| Compound | Space group | observed | Theory | Remark | Result |
|---|---|---|---|---|---|
| rucklidgeite (PbBi2Te4) | - | band gap 0.23 eV (an indirect gap, at 17 K, by angle-resolved photoemission, on a single crystal) | HSE | - | theoretical electronic band gap 0.94 eV |
| triclinic C52H32N6 | P-1 | - | HSE06+D3 | - | theoretical electronic band gap 2.36 eV |
| orthorhombic Nb3VCr2Co2 | Pmm2 | - | HSE12s | - | theoretical electronic band gap 0.00 eV |
| monoclinic GdH2O2Cl | P2_1/m | - | PBEsol+SOC | doubtful | highest spin moment of any atom 6.754 μB; maximum magnitude of the site-projected orbital moment 0.014 μB |